cubic Laves phase HfCo2
functional: r²SCAN
E above hull: 22 meV per atom
energy of cohesion: 5.55 eV per atom
D(EF): 0.43 per eV per atom
γ_bare: 3.06 mJ/(mol K²)
density: 12.04 g/cc
ΔHf (incl. SOC): -0.281 eV per atom
experiment: formation enthalpy = -118 kJ/mol, or -0.408 eV per atom (by direct synthesis calorimetry)

RbTaCl6 in C2/c
functional: r²SCAN+rVV10
S_vib at 50 K: 56.0 J/(mol K)
S_vib at 100 K: 128.8 J/(mol K)
S_vib at 200 K: 235.2 J/(mol K)
S_vib at 298 K: 307.2 J/(mol K)
S_vib at 600 K: 441.6 J/(mol K)
S_vib at 1000 K: 542.4 J/(mol K)

Ca4CrCo2C5 in C2/m
functional: r²SCAN
E above hull: 108 meV per atom
energy of cohesion: 5.03 eV per atom
D(EF): 0.34 per eV per atom
γ_bare: 9.7 mJ/(mol K²)
density: 3.34 g/cc

amorphous Al73Nb27 oxide
functional: r²SCAN+rVV10
remark: a learned potential made the glass
vibrational entropy at 300 K: 1.78 k_B per atom
energy of zero-point motion: 85.2 meV per atom